Calculated properties

Calculations on orthorhombic RbTlGeCl5Br [No. 44] with rev-vdW-DF2 yield a volume per atom of 27.5 Å³/atom.
With r²SCAN+D3(BJ), we obtain for monoclinic C16H24F4CuN2 [No. 5] a net magnetization of 0.02 μB/atom.
With DFT-PBEsol, we obtain for trigonal LaCoPoO6 [No. 149] (+4.5% biaxial strain in the (0001) plane) a strain-induced change in total energy of 38.75 meV atom⁻¹ and a ⟨σ∥⟩ (tension positive) of 9.956 GPa.
With r²SCAN+U+rVV10, we obtain for monoclinic HgMn2SnCl8 [No. 10] a spacing between the uppermost valence band and the next one of like spin of 0.03 eV.
With r²SCAN+rVV10 shifted to the HSE06 gap, we obtain for monoclinic C16H12 [No. 14] a refractive index n for 589 nm light polarised at 5° to the c axis of 1.73, a refractive index along the b axis at 589 nm of 1.82 and an index of refraction at 589 nm approximately perpendicular to the bc-plane of 2.54.
Calculations on trigonal Rb2NaAlF6 [No. 164] with SevenNet-l3i5 (machine-learned potential) yield a lowest Γ-point phonon frequency excluding acoustic modes (imaginary reported as negative) of 49.60 cm⁻¹.
Experimentally, CrNiSi (Pnma) has a = 5.667, b = 3.613, c = 6.887 Å (powder, Guinier X-ray diffraction, on the paper's own axes). With DFT-PBEsol, we obtain for orthorhombic CrNiSi [No. 62] (spins 90° spiral) an a-axis length of 5.683 Å, a unit-cell edge length b of 3.532 Å, a lattice parameter c of 6.833 Å, a theoretical density of 6.719 g cm⁻³ and a mean nearest-neighbour distance of 2.294 Å.
Calculations on CaAu3 [Pmmn] with DFT-r2SCAN yield an E_f of -0.59 eV atom⁻¹.
Calculations on the rhombohedral LaAlO3(11-20)/ZnTe(110) interface with r²SCAN+rVV10 yield a separation work of 0.67 J m⁻², a shortest distance across the interface of 1.97 Å and an interface dipole potential of -0.81 eV.
Calculations on cubic MoReO6 [No. 225] with r²SCAN+U yield an E_f of -1.86 eV atom⁻¹.
With DFT-r2SCAN, we obtain for tetragonal LaPd2P2 [No. 139] an absorptive part of the interband relative permittivity at 0.5 eV of 16, an absorptive part of the interband relative permittivity at 0.75 eV of 11, an absorptive part of the interband relative permittivity at 1 eV of 19, an absorptive part of the interband relative permittivity at 1.25 eV of 21, an absorptive part of the interband relative permittivity at 1.5 eV of 18 and an absorptive part of the interband relative permittivity at 2 eV of 11.
With DFT-r2SCAN, we obtain for monoclinic Y2Pd2Ga3 [No. 12] a mean atoms-in-molecules (AIM) charge on Y of 1.64 e, a mean atoms-in-molecules (AIM) charge on Pd of -1.22 e and a mean atoms-in-molecules (AIM) charge on Ga of -0.28 e.
With DD-RSH-CAM, we obtain for K2Ca2NClF2 [R-3m] a calculated band gap of 4.14 eV.
Calculations on orthorhombic Pm6ZnS4 [No. 63] with r²SCAN+rVV10 (remark: 4f moments left out; the magnetic order is undecided) yield a net magnetization of 0.07 μB/atom.
With HSE06 with spin–orbit coupling, we obtain for monoclinic SrAuScTe3 [No. 11] an undoped thermopower S at 300 K with relaxation time inversely proportional to the DOS of 406 μV K⁻¹, an undoped thermopower S at 600 K with relaxation time inversely proportional to the DOS of 144 μV K⁻¹ and an undoped thermopower S at 900 K with relaxation time inversely proportional to the DOS of 56 μV K⁻¹.
With rVV10, we obtain for orthorhombic ordered WS0.5Se1.5 [No. 25] a theoretical density of 8.514 g cm⁻³, a mean nearest-neighbour distance of 2.527 Å, an a-axis length of 3.316 Å, a unit-cell edge length b of 13.04 Å, a lattice parameter c of 5.741 Å and a mean distance d_avg of the 6 nearest atoms from the W site of 2.540 Å.
Calculations on orthorhombic Co10NiPtAl4 [No. 44] (-4.5% uniaxial strain along [100]) with PBEsol+DMFT yield a maximum dynamically screened moment of a d shell in the paramagnetic state of 0.627 μB, a largest unscreened (instantaneous) d-shell local moment of 1.531 μB and a quasiparticle mass enhancement of 1.923.
Calculations on monoclinic Cu5Co19O32 [No. 8] with r²SCAN+U yield an E above hull of 19 meV atom⁻¹ and a theoretical density of 6.21 g cm⁻³.
With DFT-r2SCAN, we obtain for trigonal Cs3KCa2F9 [No. 164] a volume per atom of 20.2 Å³/atom.
Calculations on YH2(110) on top of MgO(100) with r²SCAN+rVV10 with HSE06 band edges (remark: this method failed a lab check: a barrier's change between two metals on one substrate) yield an electron barrier height of 1.94 eV and a hole barrier height of 4.75 eV.
Calculations on cubic HfFe5 [No. 216] with DFT-HSE06 (remark: without LO-TO splitting) yield an ω_max(Γ) of 387 cm⁻¹.
Calculations on a substitutional Si impurity (Si_{B}) in gamma-orthorhombic B (site 4g at 0.33 0.98 0) with DFT-HSE06 (remark: further charges may be stable) yield a donor level (+1/0) above Ev of 2.17 eV and a donor level (+1/0) below Ec of 0.04 eV.
With DFT-HSE06, we obtain for hexagonal RbYbSe2 [No. 194] a volume per atom of 29.6 Å³/atom.
With r²SCAN with HSE06 band edges, we obtain for the PdZn–β-Ga2O3(010) interface (remark: this method failed its lab check) an electron barrier height of 0.54 eV and a hole barrier height of 3.65 eV.
With DFT-r2SCAN, we obtain for hexagonal Zr6FeIn2 [No. 189] a partial DOS of Zr 4d states at EF per eV and Zr atom of 0.85, a partial DOS of Fe 3d states at EF per eV and Fe atom of 0.55, a partial DOS of In 5s states at EF per eV and In atom of 0.023 and a partial DOS of In 5p states at EF per eV and In atom of 0.29.
With DFT-r2SCAN, we obtain for tetragonal TiCuAg [No. 129] an average QTAIM atomic volume of Ti of 12.7 Å³, an average QTAIM atomic volume of Cu of 15.3 Å³ and an average QTAIM atomic volume of Ag of 17.2 Å³.
With DFT-r2SCAN, we obtain for tetragonal SmRuAsO [No. 129] a shear modulus of elasticity of 52.6 GPa, a Young modulus of 137 GPa, a Poisson's ratio (μ) of 0.30, a theoretical density of 8.36 g cm⁻³, a K of 107 GPa and a universal anisotropy factor AU of 0.80.
With r²SCAN+rVV10, we obtain for amorphous Zn0.8Al0.11In0.09O1.1 (remark: a learned potential made the glass) a density (d) of 5.446 g cm⁻³, a Young modulus of 98.148 GPa, a mean cation coordination number of 4.284, an average distance between bonded atoms of 1.979 Å and an E_form of -1.776 eV atom⁻¹.
With DFT-r2SCAN, we obtain for hexagonal Ca3PtIn3Ge2 [No. 189] an occupation n_5d per Pt atom of 9.1, a Pt 5d-band center vs. EF (occupied states) of -3.09 eV, an occupation n_5s per In atom of 1.2, an In 5s-band center vs. EF (occupied states) of -5.78 eV, an occupation n_5p per In atom of 2.3 and an In 5p-band center vs. EF (occupied states) of -3.01 eV.
Calculations on MgRh2O4(100) on AgAlSe2(101) with r²SCAN+rVV10 with HSE06 band edges yield a ΔEv (MgRh2O4 relative to AgAlSe2) of -0.56 eV and a ΔEc (MgRh2O4 relative to AgAlSe2) of 0.24 eV.
With DFT-r2SCAN, we obtain for tetragonal La2MnPt3Si4 [No. 115] a product of resistivity and electron mean free path along the least favourable axis of 49.4 ×10⁻¹⁶ Ω m².
Calculations on orthorhombic W2O3(PO4)2 [No. 62] with DFT-r2SCAN yield a K/G of 1.18, a longitudinal sound velocity of 4.49 km s⁻¹, a S-wave velocity VS of 2.84 km s⁻¹, a mean sound velocity vm of 3.12 km s⁻¹, a Debye characteristic temperature of 393 K and an amorphous limit of the lattice thermal conductivity of 1.0 W/mK.